VCoPd6 [P4/mmm] by r²SCAN → mean Bader charge on vanadium atoms 1.31 e, mean Bader charge on cobalt atoms 0.54 e, mean Bader charge on palladium atoms -0.31 e
Cr0.25Ni0.75Si [#198], random alloy by r²SCAN → volume 11.3 Å³/atom
Sn2LaTaO6 [R-3] by HSE06 → volume 15.4 Å³/atom
CoAuCuSn3 [#164] by PBEsol → electronic density of states near the Fermi level (within about 0.4 eV) 0.512 states/eV per atom
ScZnAlO4 [#160], -2.4% [0001] uniaxial strain by HSE06+BSE → electron–hole binding energy of the lowest direct excitonic state 0.479 eV, lowest optically allowed excitonic transition energy 4.709 eV, RI at 589 nm (incl. excitons) 2.001
amorphous Si70Mg25Y5 oxide by HSE06 (remark: a learned potential made the glass) → calculated band gap Eg including band-tail states 5.494 eV
NbFe6Ge6 [#191] by r²SCAN → K0 148 GPa
Ba2LaRuO6 [R-3] by CHGNet 0.3.0+D3(BJ) (machine-learned potential) → volume 15.8 Å³/atom [expt.: Ba2LaRuO6 (P-1): volume = 15.59 Å³/atom (diffraction)]